DFT results

We ran r²SCAN+rVV10 on Cs$_{2}$CaEuBi$_{2}$ [P-4m2, no. 115] and found that its net magnetization is 0.0 Bohr magnetons per atom.
When Pd$_{5}$Ag$_{4}$ [I4/mmm, no. 139] is calculated with r²SCAN, the modulus of rigidity is 46.3 GPa, the elastic modulus (E) is 126 GPa, the Poisson's ratio ν is 0.35, the volumetric mass density is 11.2 g/cm³, the bulk modulus is 144 GPa and the universal anisotropy is 1.4.
We ran r²SCAN on ytterbium disilicide [I4$_{1}$/amd, no. 141] and found that its worst-axis resistivity scaling figure of merit ρ$_{0}$ × λ is 26.4 ×10⁻¹⁶ Ω m².
We ran r²SCAN+U shifted to the HSE06 gap on CoMoF$_{6}$ [R-3, no. 148] and found that its theoretical absorption threshold measured from the band-gap energy is 0.77 eV, its absorption threshold for vertical transitions at α = 10 μm⁻¹ is 5.49 eV, its linear absorption coefficient (direct transitions, 589 nm) is 0.031 per μm and its ideal PCE at 0.5 μm absorber thickness (direct transitions only) is 7.8 %.
We ran r²SCAN on Gd$_{3}$BiRu$_{4}$O$_{14}$ [R-3m, no. 166] and found that its 5d-projected electron count per Gd site in the occupied bands is 1.1, its occupied Gd 5d band centre relative to the VBM is -4.81 eV, its 4f-projected electron count per Gd site in the occupied bands is 7.1, its occupied Gd 4f band centre relative to the VBM is -4.14 eV, its 6s-projected electron count per Bi site in the occupied bands is 1.8 and its occupied Bi 6s band centre relative to the VBM is -9.23 eV.
When SrAgF$_{4}$ [I4/mcm, no. 140] is calculated with r²SCAN, the hole effective mass in the ab plane is 36 m_e.
When La$_{2}$ZrO$_{5}$ [Pnma, no. 62] is calculated with r²SCAN, the theoretical direct band gap is 4.29 eV.
We ran r²SCAN on YAlO3 [P21/m] and found that its mean atomic volume is 13 Å³ per atom. In the lab, YAlO3 (P63/mmc) shows a volume of 12.34 Å³/atom (diffraction).
We ran r²SCAN on Mg$_{3}$PtGa [P2$_{1}$/c, no. 14] and found that its density of states at the Fermi energy is 0.32 per eV per atom.
We ran r²SCAN on CeFeCo [Imma, no. 74] and found that its ΔH$_{f}$ is 0.0 eV/atom.
When Eu2AsI [R-3m] is calculated with r²SCAN+rVV10, the saturation magnetization is 1.26 T and the spin polarization P at the Fermi energy is 100 %.
When Rb$_{2}$LiVI$_{6}$ [C2/m, no. 12] is calculated with r²SCAN+U+rVV10, the V–I nearest-neighbor distance is 2.79 Å, the Li–I nearest-neighbor distance is 2.88 Å and the Rb–I nearest-neighbor distance is 3.59 Å.